Simulation summary

formula & symmetry & system & theory & volume [Å³/atom] & lab value \\
\hline
magnesium monoxide (MgO) & - & -3.6% isotropic strain within the (111) plane & rigid-ion Morse (force field) & 9.1 & unstrained MgO (Fm-3m): volume 9.28 Å³/atom (77 K, diffraction) \\
FeCoB & P4/mbm & - & PBE & 8.9 & - \\
NbCoAs & Pnma & - & PBE & 14.1 & - \\
beryllium tungstate (BeWO$_4$) & F$\bar{4}$3m & - & SevenNet-0 (machine-learned potential) & 20.7 & - \\